## Mg3Rh2Sn2 [R-3m]
r²SCAN results
average Bader charge of Mg: 1.56 e
average Bader charge of Rh: -2.00 e
average Bader charge of Sn: -0.34 e

## polar orthorhombic hafnia [No. 29], Si substituting for Hf complexed with an O vacancy ($\mathrm{Si_{Hf}}$–$\mathrm{V_{O}}$)
PBE0 results
trap level E$_t$ − E$_v$ (2+/+): 4.46 eV
trap level E$_t$ − E$_v$ (+/0): 4.68 eV
trap level E$_t$ − E$_v$ (0/-): 5.12 eV
trap level E$_t$ − E$_v$ (-/2-): 5.41 eV
trap level E$_t$ − E$_v$ (2-/3-): 5.61 eV
trap level E$_t$ − E$_v$ (3-/4-): 5.64 eV

## monoclinic C$_4$H$_7$N$_9$ [No. 14]
r²SCAN+rVV10 results
formation enthalpy: 0.1 eV per atom

## rhombohedral LAO, +1% biaxial strain in the (10-10) plane
rev-vdW-DF2 results
calculated E$_{gap}$: 3.9 eV
expt.: unstrained LaAlO3 (perovskite, R-3c): band gap 5.6 eV

## (10-10) hexagonal Mg$_3$PtGa$_3$Ge$_2$ surface [No. 189], 5.8 Å film
r²SCAN+D3(BJ) results
D(E) averaged from about 0.2 eV below to about 0.2 eV above E$_F$: 0.319 states/eV per atom

## cubic Cu$_3$Pd$_4$O$_{12}$ [No. 204]
r²SCAN results
interband ε$_2$ at 0.5 eV: 27
interband ε$_2$ at 0.75 eV: 9.9
interband ε$_2$ at 1 eV: 6.5
interband ε$_2$ at 1.25 eV: 6.6
interband ε$_2$ at 1.5 eV: 6.7
interband ε$_2$ at 2 eV: 12

## cubic Mg$_2$HgGe [No. 225]
BLYP results
lowest optical phonon frequency at Γ (imaginary shown as negative): 65.00 cm^-1

## CuAl$_2$(211)/Cu(110) stack, coincidence cell 3
r²SCAN+rVV10 results
work of separation: 3.02 J/m2
minimum atom–atom distance between film and substrate: 2.33 Å
work function of CuAl$_2$ minus that of Cu: -0.350 eV

## orthorhombic Mg$_5$Au$_2$Bi$_2$ [No. 64]
r²SCAN results
Au 5d orbital occupancy per atom: 9.8
occupied Au 5d band center relative to the Fermi level: -5.23 eV
Bi 6s orbital occupancy per atom: 1.9
occupied Bi 6s band center relative to the Fermi level: -11.08 eV
Bi 6p orbital occupancy per atom: 4.4
occupied Bi 6p band center relative to the Fermi level: -2.50 eV

## amorphous Si50Ta50 oxide
r²SCAN+rVV10 results
remark: a learned potential made the glass
high-frequency dielectric constant: 3.16
static dielectric constant κ: 9.38

## β-NaFeO2-type lithium thiogallate, at 600 K
r²SCAN results
κ$_L$ along a: 5.0 W/m-K
lattice thermal conductivity along [010]: 4.7 W/m-K
lattice thermal conductivity along [001]: 5.8 W/m-K

## CrB-type calcium monosilicide
r²SCAN results
temperature derivative of thermal pressure in the a direction at 300 K: 2.2 MPa/K
thermal pressure coefficient along the b axis at 300 K: 2.2 MPa/K
c-axis thermal pressure coefficient at 300 K: 2.0 MPa/K

## Mg2ZnTeO6 [Pna21]
a hybrid's calculation of manganese's light (HSE06 ΔSCF on r²SCAN+U's structure, scaled to measurement) results
E$_{em}$(Mn²⁺): 1.43 eV

## triclinic Fe$_7$Ti$_5$O$_{18}$ [No. 1]
r²SCAN+U results
bulk modulus K: 189 GPa

## monoclinic Li$_2$In$_2$SiSe$_6$ [No. 9], Li-on-In antisite defect ($\mathrm{Li_{In}}$), site 4a at 0.34 0.07 0.01
r²SCAN+rVV10 with HSE06 band edges results
remark: further charges may be stable
full width at half maximum of the emission band at 300 K for electron capture at charge -1: 0.47 eV

## monoclinic SrMn$_3$O(PO$_4$)$_3$ [No. 11]
r²SCAN+U results
energy separation to the next valence band of the same spin: 0.11 eV

## rhombohedral LaZnAsO [No. 166], at 300 K
r²SCAN results
κ$_{lat}$: 6.9 W/m-K
lattice contribution to thermal conductivity in the isotopically pure limit: 7.0 W/m-K
lattice thermal conductivity κ$_L$ for 100 nm grains: 4.0 W/m-K
phonon thermal diffusivity: 3.5 mm²/s
C$_V$: 1.95 MJ/(m³ K)
anharmonic linewidth/frequency (heat-capacity-weighted, %): 2.1

## AgZn2BO4 [I-42m], holes
r²SCAN+SOC results
remark: The undoped crystal's own electrons and holes change the coefficient by 10 μV/K or more up to 10¹⁹ per cm³ at 900 K, and the second set's often at heavier doping and lower temperature too. Those values hang on the gap, and on giving electrons and holes the same relaxation time. r2SCAN usually makes a gap too narrow. HSE06 gives these bands a gap of 2.09 eV
max. power factor/τ (T = 300 K): 28 ×10¹⁰ W/(m K² s)
max. power factor/τ (T = 600 K): 56 ×10¹⁰ W/(m K² s)
max. power factor/τ (T = 900 K): 72 ×10¹⁰ W/(m K² s)

## triclinic Ba$_2$MgMo$_4$O$_{10}$(SeO$_3$)$_4$ [No. 1]
r²SCAN+U results
electron effective mass along the c axis: 8.7 m₀

## orthorhombic NH$_4$CdBr$_3$ [No. 62]
r²SCAN+rVV10 results
mean atoms-in-molecules (AIM) basin volume for N: 15.0 Å3
mean atoms-in-molecules (AIM) basin volume for H: 3.0 Å3
mean atoms-in-molecules (AIM) basin volume for Cd: 17.1 Å3
mean atoms-in-molecules (AIM) basin volume for Br: 35.8 Å3

## tetragonal MnCoSb [No. 129]
r²SCAN results
mean atoms-in-molecules (AIM) basin volume for Mn: 12.8 Å3
mean atoms-in-molecules (AIM) basin volume for Co: 12.6 Å3
mean atoms-in-molecules (AIM) basin volume for Sb: 24.8 Å3

## Ag₂ZnAlS₄ [I4̄, #82]
r²SCAN results
electric field gradient V$_{zz}$ at Zn: -0.45 ×10²¹ V/m²
η of the EFG at Zn: 0.00
Zn NQCC (absolute value): 1.34 MHz
highest zero-field quadrupole resonance frequency of the Zn nuclei: 0.401 MHz
electric field gradient V$_{zz}$ at Al: 0.10 ×10²¹ V/m²
η of the EFG at Al: 0.00

## cubic potassium sulphide [No. 225], on the r2SCAN+rVV10 structure
evGW0 results
calculated E$_{gap}$: 4.7 eV

## tetragonal CaIrRuGe$_2$ [No. 119]
optB88-vdW results
volume per atom: 19 Å³/atom

## RuIr4 [R-3m]
HSE results
calculated E$_{gap}$: 0.0 eV

## orthorhombic BaNdAuSe$_2$S [No. 63]
r²SCAN+rVV10 results
volume per atom: 26 Å³/atom

## SrMg$_2$Sb$_2$(0001)/Nd$_2$S$_3$(101) stack
r²SCAN+rVV10 results
work of separation: 0.71 J/m2
minimum atom–atom distance between film and substrate: 2.55 Å
interfacial dipole energy: 0.41 eV

## tetragonal Mn$_4$SiSb$_2$ [No. 140]
r²SCAN results
electric field gradient V$_{zz}$ at Sb: 10.5 ×10²¹ V/m²
η of the EFG at Sb: 0.92
Sb NQCC (absolute value): 138 MHz
highest zero-field quadrupole resonance frequency of the Sb nuclei: 36.9 MHz

## MgAg6Zn [P-6m2]
r²SCAN results
average Bader charge of Mg: 1.57 e
average Bader charge of Ag: -0.32 e
average Bader charge of Zn: 0.34 e

## double perovskite La$_2$NiPtO$_6$
r²SCAN+U results
root-mean-square displacement of lanthanum atoms along a at 298 K: 0.074 Å
root mean square displacement (RMSD) of La along the crystallographic b axis at 298 K: 0.075 Å
root-mean-square displacement of lanthanum along the c axis at 298 K: 0.072 Å
root-mean-square displacement of nickel atoms along a at 298 K: 0.068 Å
root mean square displacement (RMSD) of Ni along the crystallographic b axis at 298 K: 0.068 Å
root-mean-square displacement of nickel along the c axis at 298 K: 0.065 Å

## monoclinic NaTlCd$_2$Cl$_6$ [No. 15]
r²SCAN+rVV10 results
mean atoms-in-molecules (AIM) basin volume for Na: 9.5 Å3
mean atoms-in-molecules (AIM) basin volume for Tl: 29.2 Å3
mean atoms-in-molecules (AIM) basin volume for Cd: 18.3 Å3
mean atoms-in-molecules (AIM) basin volume for Cl: 32.4 Å3

## MoO3 [Cmcm]
r²SCAN+SOC results
remark: The undoped crystal's own electrons and holes change the coefficient by 10 μV/K or more up to 10¹⁸ per cm³ at 300 K, up to 10²⁰ at 600 K and up to 10²⁰ at 900 K, and the second set's often at heavier doping and lower temperature too. Those values, of which some even have their sign reversed, hang on the gap, and on giving electrons and holes the same relaxation time. r2SCAN usually makes a gap too narrow. HSE06 gives these bands a gap of 1.10 eV
relaxation-time-normalized electrical conductivity of the undoped crystal parallel to the a axis at 300 K: 0.022 ×10¹⁸ per Ω m s
relaxation-time-normalized electrical conductivity of the undoped crystal parallel to the a axis at 600 K: 1.2 ×10¹⁸ per Ω m s
relaxation-time-normalized electrical conductivity of the undoped crystal parallel to the a axis at 900 K: 5.5 ×10¹⁸ per Ω m s
intrinsic b-axis conductivity normalised by the relaxation time τ at 300 K: 1.2e-05 ×10¹⁸ per Ω m s
intrinsic b-axis conductivity normalised by the relaxation time τ at 600 K: 0.00036 ×10¹⁸ per Ω m s
intrinsic b-axis conductivity normalised by the relaxation time τ at 900 K: 0.0011 ×10¹⁸ per Ω m s